Cl6 K2 Mn1 Pd1 in I4/m
functional: r2SCAN+U
E_f: -1.57 eV per atom

Ag1 Mo3 in Pm-3m
functional: r²SCAN
softest optical mode frequency at q = 0 (negative if unstable): 157.6 1/cm
electron-phonon mass enhancement parameter λ: 0.491
electron mean free path at 300 K: 7.016 nm

Cl6 Mn1 Na2 in R-3
functional: r2SCAN+rVV10
E_f: -1.63 eV per atom

EuLuN2 in P4/nmm
functional: r²SCAN
crystal density: 10.07 g cm⁻³
decomposition energy ΔEd (compound minus competing phases): 45 meV atom⁻¹
E_coh: 5.56 eV per atom
density of states at the Fermi level: 0.81 per eV per atom

LiYP2Se6 in P-31c
functional: HSEsol
calculated band gap Eg: 2.59 eV

wurtzite zinc monosulfide, -3.6% biaxial strain in the (11-20) plane, other dimensions held
functional: GGA-PBEsol
calculated band gap Eg: 2.24 eV
experiment: unstrained ZnS (2H, P63mc): band gap = 3.91 eV (2 K, gap at Gamma)

YAs in Fm-3m, on the lattice of YSb
functional: GGA-PBE
remark: without LO-TO splitting
ω_max(Γ): 102 1/cm

Br6 Gd1 Na3 in R-3
functional: r²SCAN
E_f: -1.92 eV per atom

NbTa3 in P4/mmm
functional: r²SCAN
elastic stiffness constant C13: 158.6 GPa
elastic stiffness constant C33: 265.5 GPa
elastic stiffness constant C44: 60.22 GPa
direction-averaged ωp: 8.664 eV
ωp (basal plane): 8.605 eV
intraband plasma energy for polarisation parallel to the c axis: 8.781 eV

tin(IV) oxide in P-3m1
functional: GW (G0W0 from PBE)
calculated min. direct gap: 3.269 eV
experiment: SnO2 (tetragonal, P42/mnm): band gap = 3.6 eV

C9 Si7 in Pm
functional: GGA-PBEsol
mean distance between the carbon site and the 4 closest atoms: 1.694 Å

B2 TiRu in Pm-3m
functional: GGA-PBE
near-Fermi-level density of states (DOS, window half-width ≈ 0.2 eV): 0.255 states/eV per atom
mean Fermi velocity ⟨vF⟩: 7.326 10⁵ m/s
direction-averaged ωp: 4.998 eV
direction-averaged ρλ: 14.37 10⁻¹⁶ Ω m²

H2 Nb1 Rh1 Sc1 in P4/nmm
functional: isotropic Eliashberg theory in PBEsol
isotropic Eliashberg Tc: 1.9 K

chalcopyrite silver aluminum ditelluride
functional: HSE06@PBE
calculated band gap Eg: 2.01 eV
experiment: band gap = 2.27 eV (300 K, room-temperature measurement quoted from Tell et al.)

Sr3SnSeS3 in R3m
functional: HSE06
E_f: -1.83 eV per atom

Ag2 Ba1 Se4 Zr1 in P2
functional: r²SCAN
cell volume per atom: 31.5 Å³ per atom

Hg1 O2 Sr1 in R-3m
functional: r²SCAN
electronic part of the relative permittivity at the r²SCAN level: 3.55

trisodium orthonitrate in Cm
functional: r2SCAN, of the electrons alone
refractive index n: 1.540
optical anisotropy Δn: 0.013

Cu3 Se4 Ti1 in P-43m
functional: anisotropic Eliashberg theory in PBEsol
anisotropic Eliashberg Tc: 0.9 K

Ba1 Fe4 O8 Pb1 in P312
functional: r2SCAN+U
E_f: -1.79 eV per atom

MnS2 in P-1
functional: PET-OMat-S+D3(BJ) (machine-learned potential)
bulk modulus B: 51 GPa
experiment: MnS2 (hauerite, Pa-3): bulk modulus = 76 GPa (powder, isothermal, static compression)

Hg1 Na2 Sb2 Sr1 in P3m1
functional: GGA-PBEsol
mean linear thermal expansion coefficient at 300 K (full QHA, PBEsol): 28.6 ppm/°C
PBEsol percentage of the other modes' thermal expansion cancelled at 300 K by phonons that stiffen on expansion: 0.0 %

Al1 C2 Na1 O6 in R-3, compare: mixture
functional: BEEF-vdW against the same mixture
reaction energy for formation from competing phases with the BEEF-vdW functional: -14 meV atom⁻¹

calcium diantimonide in P4/nmm
functional: r²SCAN
net magnetic moment μ: 0.00 μB/atom

LiBC in P63/mmc, at 12 GPa
functional: PBE+D3
cell volume per atom: 6.9 Å³ per atom

Ag2 Sn2 Sr1 in I4/mmm
functional: LDA
cell volume per atom: 23.9 Å³ per atom
experiment: volume = 25.58 Å³/atom (diffraction)

Co3 H1 Zn1 in P3m1
functional: GGA-PBEsol
crystal density: 8.83 g cm⁻³
density of states at the Fermi level: 0.49 per eV per atom

In1 Sb1 Se3 in Pnma
functional: r2SCAN+rVV10
net magnetic moment μ: 0.00 μB/atom

Ga2 Li1 Mg2 in P4/m
functional: r²SCAN
crystal density: 3.61 g cm⁻³
decomposition energy ΔEd (compound minus competing phases): 71 meV atom⁻¹
E_coh: 2.30 eV per atom
density of states at the Fermi level: 0.29 per eV per atom

SrSnN2 in R-3m
functional: r2SCAN+rVV10
E_f: -0.51 eV per atom

K1 Sb1 Zn1 in P6_3/mmc
functional: HSE06
calculated min. direct gap: 1.310 eV

Ge1 Na1 P1 in P2_13
functional: HSE06
calculated band gap Eg: 1.68 eV